When MnSc2HfS6 (R3) is calculated with r2SCAN, the constant-volume heat capacity at 50 K is 52 J/(mol K), the constant-volume heat capacity at 100 K is 131 J/(mol K), the constant-volume heat capacity at 200 K is 204 J/(mol K), the constant-volume heat capacity at 298 K is 227 J/(mol K), the constant-volume heat capacity at 600 K is 244 J/(mol K) and the constant-volume heat capacity at 1000 K is 247 J/(mol K).
When Mn2GaAl (Pmmm) is calculated with r2SCAN, the energy above the convex hull is 0.0 meV atom⁻¹, the E_coh is 3.51 eV atom⁻¹, the D(E_F) is 0.33 per eV per atom, the Sommerfeld constant without mass enhancement is 3.12 mJ/(mol K²) and the D_calc is 6.13 g/cm³.
When TiNbCP (P-6m2, #187) is calculated with r2SCAN, the energy above the convex hull is 0.0 meV atom⁻¹, the E_coh is 6.58 eV atom⁻¹, the D(E_F) is 0.22 per eV per atom, the Sommerfeld constant without mass enhancement is 2.12 mJ/(mol K²) and the D_calc is 5.84 g/cm³.
When half-Heusler ZrPdGe (F-43m, #216) is calculated with PET-OMAD-S (machine-learned potential), the lowest zone-centre optic mode frequency (negative when imaginary) is 183.4 cm⁻¹, the directionally averaged linear coefficient of thermal expansion (CTE) at 300 K is 7.628 10⁻⁶/K, the Grüneisen γ(300 K) is 1.469, the heat capacity at constant pressure (300 K) is 71.43 J/(mol K) and the S(298.15 K) is 99.30 J/(mol K).
We ran r2SCAN on ScZr2NiCu2Ga3 (Amm2, #38) and found that its energy above the convex hull is 23 meV atom⁻¹, its E_coh is 4.61 eV atom⁻¹, its D(E_F) is 0.66 per eV per atom, its Sommerfeld constant without mass enhancement is 13.95 mJ/(mol K²) and its D_calc is 7.20 g/cm³.
We ran PBEsol+DMFT on Ti2CP (P6_3/mmc, #194) and found that its coefficient of the T-linear term in the electronic heat capacity is 6.972 mJ/(mol K²).
When D022 TaAl3 is calculated with r2SCAN, the constant-volume heat capacity at 50 K is 11.2 J/(mol K), the constant-volume heat capacity at 100 K is 40.0 J/(mol K), the constant-volume heat capacity at 200 K is 74.8 J/(mol K), the constant-volume heat capacity at 298 K is 87.2 J/(mol K), the constant-volume heat capacity at 600 K is 96.4 J/(mol K) and the constant-volume heat capacity at 1000 K is 98.4 J/(mol K).
When CaNi2As2 (P4/nmm, #129) is calculated with PBEsol+DMFT, the coefficient of the T-linear term in the electronic heat capacity is 8.855 mJ/(mol K²). Experiment gives CaNi2As2 (I4/mmm) a Sommerfeld coefficient of 9.3 mJ/(mol K²) (from 2 to 10 K, from the heat capacity, on a single crystal).